We ran r²SCAN+SOC on CMn₂ScSi₂Y [Cm] and found that its anisotropy constant K is 0.13 MJ/m³ and its magnetocrystalline energy is 0.045 meV per magnetic atom.

When RbKF2 [R-3m] is calculated with r2SCAN, the electron DOS effective mass is 0.51 m0, the effective density of states in the conduction band at room temperature is 9.1e+18 cm^-3, the energy offset of the second conduction band from the first is 2.33 eV, the hole eff. mass is 7.2 m0, the hole DOS mass m_dh is 41 m0 and the valence band effective density of states N_v at room temperature is 6.6e+21 cm^-3.

We ran r²SCAN+SOC on negative charge carriers (e⁻) in double perovskite BiCs₂F₆K (remark: The electrons are so heavy that they may hop rather than move in bands, which the calculation assumes) and found that its Seebeck coefficient at room temperature and a carrier concentration of 1e+18 cm⁻³ is -734 uV/K, its Seebeck coefficient at room temperature and a carrier concentration of 1e+19 cm⁻³ is -536 uV/K, its Seebeck coefficient at room temperature and a carrier concentration of 1e+20 cm⁻³ is -338 uV/K and its Seebeck coefficient at room temperature and a carrier concentration of 1e+21 cm⁻³ is -144 uV/K.

We ran HSE06 on the (101̄0) surface of O₁₄Tl₃V₅ [P31m] (top layer O, then Tl, from the bulk band edges) and found that its surface ionization energy is 7.8 eV.

When AlGa₃Ti₅ [P6₃/mcm] is calculated with r2SCAN, the ρλ product along the least favorable axis is 39.7 ×10⁻¹⁶ Ω m².

When B₂S₅Sr₂ [P1] is calculated with r²SCAN and r²SCAN+rVV10, the largest component of the Pockels tensor is 3.37 pm/V, the largest EO figure of merit n³r is 30.7 pm/V and the largest electro-optic n³r normalised to the permittivity along the field is 3.75 pm/V.

We ran r2SCAN on Ga₅Ir₆Mg [Cmmm] and found that its ħω_p is 4.86 eV, its v_F,rms is 10.4 ×10⁵ m/s, its ρλ is 23.6 ×10⁻¹⁶ Ω m², its plasma frequency along the direction where it is lowest is 4.72 eV, its ħω_p (max) is 4.96 eV and its ρ × λ (best axis) is 22.7 ×10⁻¹⁶ Ω m².

We ran r²SCAN+rVV10 on CuPt₇Sn₈Te₈ [P1] and found that its incompressibility is 101 GPa.

We ran r2SCAN on As₇Ni₁₂Yb₂ [P6̄] and found that its Bader partial charge averaged over Yb sites is 1.45 e, its Bader partial charge averaged over Ni sites is 0.05 e and its Bader partial charge averaged over As sites is -0.51 e.

We ran r²SCAN+rVV10 on a film of TmIn₃(100) on MgTa₂O₆(100) (remark: this method failed a lab check: work of separation) and found that its work of interfacial separation is 1.60 J m⁻².

We ran r²SCAN+SOC on C₈H₁₁Br₃Ti [P1̄] and found that its r2SCAN band gap with spin-orbit coupling is 2.39 eV.

We ran r2SCAN on cristobalite-type NOP [I2₁2₁2₁] and found that its volume is 12 Å³/atom.

We ran r2SCAN on L12 MnZn3 [Pm-3m] and found that its average volume of manganese atoms by Bader partitioning is 12.7 Å^3 and its average volume of zinc atoms by Bader partitioning is 14.2 Å^3.

When the (310) surface of antiferrodistortive O₃SrTi is calculated with r²SCAN+U, the specific surface energy is 1.2 J m⁻².

When Rh₇W [Fm3̄m] is calculated with r2SCAN, the N(E) within ~0.2 eV of E_F is 0.885 states/eV per atom.

When a Hf vacancy in HfS₂ [P6₃/mmc] is calculated with r²SCAN+rVV10 with HSE06 band edges, the E_ZPL (hole capture, initial charge -2) is 1.14 eV, the Franck-Condon shift d_FC for capture of a hole by a center of charge -2 is 0.44 eV, the average phonon energy for hole capture in charge state -2 is 22 meV, the lower bound on the Huang–Rhys factor S for hole capture in charge state -2 is 20.4, the classical barrier height E_b for nonradiative h⁺ capture at q = -2 is 0.28 eV and the peak photon energy emitted if hole capture by the -2 charge state is radiative is 0.70 eV.

We ran r²SCAN+rVV10 on BaCuMnTe₃ [Cmcm] and found that its d(log moment)/d(log volume) is 0.34 and its bulk modulus −V(∂P/∂V) is 41.6 GPa.

When orthorhombic CaGeO₃ perovskite is calculated with optB86b-vdW, the shear modulus (isotropic average) is 105 GPa, the effective isotropic Young modulus Y is 262 GPa, the polycrystalline Poisson's ratio ν is 0.253, the C11 is 300 GPa, the C12 is 111 GPa and the C13 is 105 GPa. In experiments on CaGeO3 (Pnma), the shear modulus is 109.5 GPa (ultrasonic interferometry with synchrotron X-rays).

We ran r2SCAN on Ni₅Sc₆Sn [Cmmm] and found that its Sc 3d orbital occupancy per atom is 1.9, its band center ε_3d − E_F of occupied Sc states is -2.09 eV, its Ni 3d orbital occupancy per atom is 8.9, its band center ε_3d − E_F of occupied Ni states is -1.94 eV, its Sn 5s orbital occupancy per atom is 1.4 and its band center ε_5s − E_F of occupied Sn states is -8.25 eV.

When GaMgSr₃ [Cmcm] is calculated with r2SCAN, the unscreened intraband plasma energy is 2.38 eV, the lowest plasmon excitation energy is 9.53 eV, the quasi-static Q_LSPR (−ε_1/ε_2) at 633 nm is 0.88, the opaque-surface solar absorptance α_sol is 36 %, the light transmittance τ_v of a 10 nm layer is 43 % and the bandwidth of hyperbolic dispersion is 0.00 eV.

We ran HSE06 on Li₃N₄Ra₂Ta [C2/c] and found that its calculated band gap E_g is 3.1 eV.

We ran r²SCAN+rVV10 on amorphous Al62Hf24Sc14 oxide (remark: a learned potential made the glass) and found that its electronic dielectric constant ε_el is 3.45 and its static dielectric constant (electronic + ionic) is 13.3.

When Al₂CuTc [P4/mmm] is calculated with r2SCAN, the heat of formation is -0.4 eV/atom.

We ran PBEsol on CuHg2GaTe3S [Cm] (+2.4% biaxial strain in the (001) plane) and found that its maximum first-shell bond length around tellurium is 2.811 Å and its strain perpendicular to the (001) plane is -3.135 %.